DFT results

## LaRh3B (Pm-3m)
GGA-PBEsol results
theoretical density: 10.11 g/cm^3
electronic density of states at the Fermi level N(E<sub>F</sub>): 0.82 per eV per atom

## hexagonal NdMnCo<sub>3</sub>B (P6/mmm)
r²SCAN results
ΔH<sub>f</sub>: -0.19 eV atom⁻¹

## antifluorite Li<sub>2</sub>S (Fm-3m)
GW (G0W0@PBE) results
calculated energy band gap: 5.00 eV

## SmBiV2O8 (I-4m2)
GGA-PBEsol results
V/N: 14.1 Å^3/atom

## Al-doped 4H-SiC (10^20.7 cm⁻³) grown at 2200 °C with an anion share of 1
VASP (PBEsol) results
log₁₀ of the hole density in cm⁻³: 20.70
acceptor ionization energy: 0.160 eV
log10 of the compensating charge density in cm⁻³: 17.66
dopant supersaturation: -0.00406 eV

## trigonal PbZnS<sub>2</sub> (P3m1)
mBJ results
calculated min. direct gap: 2.289 eV

## tetragonal AlCr<sub>2</sub>Ta<sub>3</sub>O<sub>12</sub> (I4<sub>1</sub>md)
r2SCAN+U results
largest atom-resolved magnetic moment: 2.39 Bohr magnetons
saturation magnetization: 0.00 T
ferromagnetic stabilization energy relative to the lowest competing magnetic order: -5 meV per magnetic atom

## (NH4)3Si4H8Cl3 (P2)
r²SCAN results
magnetization M: 0.00 Bohr magnetons per atom

## IrCoGeSi (P21), (100) surface, 13.8 Å film
r2SCAN+rVV10 results
DOS within ~0.2 eV of E<sub>F</sub>: 0.600 states/eV per atom

## tetragonal Gd<sub>2</sub>CrS<sub>4</sub> (I-42d)
GGA-PBE results
theoretical density: 4.75 g/cm^3
E<sub>compound</sub> − E<sub>competing</sub> phases: 97 meV/atom
cohesion energy: 4.97 eV atom⁻¹

## trigonal Pt<sub>2</sub>Al<sub>3</sub> (P-3m1)
GGA-PBEsol results
ΔH<sub>f</sub>: -1.00 eV atom⁻¹
measured: formation enthalpy = -475 kJ/mol (quoted from the de Boer and Pretorius compilations)

## tetragonal CaCuO<sub>2</sub> (P4/mmm)
DFT-LDA results
ΔH<sub>f</sub>: -2.20 eV atom⁻¹